Formula; Space group; System; Theory; Remark; Result; experimental value
HfZn3Ga3; No. 166; on the lattice of VZn3Ga3; r2SCAN; -; computed E_gap 0.00 eV; -
Sc2CoGa8; No. 123; -; r2SCAN; -; "avg. Bader vol. (Sc) 11.1 Å3; avg. Bader vol. (Co) 13.6 Å3; avg. Bader vol. (Ga) 17.7 Å3"; -
Bi2MgO4; No. 12; -; r2SCAN; -; "rate of change of the band gap with pressure -22.5 meV/GPa; computed bandgap volume deformation potential αV 1.27 eV; bulk modulus 56.5 GPa"; -
Li3CeSb2; No. 164; -; r2SCAN; -; magnitude of the Ce spin magnetic moment with spin-orbit coupling 1.05 Bohr magnetons; -
Rh(SO4)F; No. 2; at 600 K; r2SCAN; -; "single-grain lattice thermal conductivity κl (a axis, 100 nm grain) 2.2 W/(m·K); grain-interior phonon thermal conductivity parallel to b at 100 nm grain size 2.8 W/(m·K); κL along c in a single 100 nm grain 2.3 W/(m·K)"; -
Cs2Cd2Te2S; No. 12; -; HSE06; -; computed E_gap 2.51 eV; -
Zr2MoRu5B2; No. 127; -; r2SCAN; -; "zirconium 4d density of states at the Fermi energy per eV per zirconium atom 0.33; molybdenum 4d density of states at the Fermi energy per eV per molybdenum atom 0.71; ruthenium 4d density of states at the Fermi energy per eV per ruthenium atom 0.22; boron 2p density of states at the Fermi energy per eV per boron atom 0.056"; -
Sc3GaAl2N6; No. 164; -; HSE06; -; computed lowest direct band-gap energy E_dir 3.220 eV; -
amorphous Hf0.68Ba0.19Al0.13O1.04N0.47; -; -; r2SCAN+rVV10; a learned potential made the glass; density ρ 7.91 g/cm³; -
Ti4GaSb; No. 124; -; r2SCAN; -; magnitude of the Ti spin magnetic moment with spin-orbit coupling 0.57 Bohr magnetons; -
C10H6N6O3; P-1; -; r2SCAN+rVV10; -; computed E_gap 2.23 eV; -
Li2SbSe3; No. 2; -; the RPA on the volume (on r2SCAN's orbitals); -; V_RPA 24.08 Å³/atom; -
C36 Laves phase MgNi2; -; -; r2SCAN+rVV10; the magnetic order is undecided; "maximum atomic magnetic moment μ_max 0.36 Bohr magnetons; saturation magnetization 0.16 T; unsigned degree of spin polarisation at EF 41 %; ferromagnetic stabilization energy relative to the lowest competing magnetic order 0.0 meV per magnetic atom"; -
MgPtO3; R3c; at 300 K; r2SCAN; -; "ω at 50% κph accumulation 79 cm^-1; ω at 90% κph accumulation 159 cm^-1"; -
LiBGeO4; I-4; -; HSE06@PBE; -; computed E_gap 6.68 eV; -
La2AgZn6; No. 225; -; r2SCAN; -; ΔHf -0.27 eV atom⁻¹; -
SrAgBrCl2; No. 11; -; r2SCAN+rVV10; -; "mh* along b 1.6 m_0; hole effective mass along a direction 3° from [101] 15 m_0"; -
NaTlMnBr4; P21/m; -; r2SCAN+U+rVV10; -; atomic volume 30.9 Å³/atom; -
CaFe3N3; No. 11; -; r2SCAN; -; "second-order elastic constant C44 73.9 GPa; second-order elastic constant C55 63.7 GPa; second-order elastic constant C66 84.0 GPa; second-order elastic constant C15 3.5 GPa; second-order elastic constant C25 1.8 GPa; second-order elastic constant C35 13.2 GPa"; -
Zr3Si2; No. 127; (211) surface; r2SCAN; -; E_vac − EF 3.69 eV; -
ScMg3Cu8; No. 156; -; r2SCAN; -; "width of the hyperbolic frequency range 0.00 eV; mean imaginary dielectric constant ε₂ due to interband transitions at wavelengths of 800 to 2500 nm 49"; -
ScVO3; No. 148; -; r2SCAN+U; -; "average QTAIM charge of Sc 2.08 e; average QTAIM charge of V 1.96 e; average QTAIM charge of O -1.35 e"; -
rutile VO2; No. 136; -1.5% uniaxial strain along [110]; MACE-MPA-0 (machine-learned potential); -; atomic volume 10.3 Å³/atom; unstrained VO2 (P42/mnm): volume 9.77 Å³/atom (diffraction)
NbPd2; Immm; Pd 3d core level, reference: palladium, in space group 225; r2SCAN; -; "binding energy below the Fermi energy 336.38 eV; shift in binding energy 1.30 eV; initial-state CLS 0.80 eV; final-state screening contribution to the chemical shift 0.50 eV"; -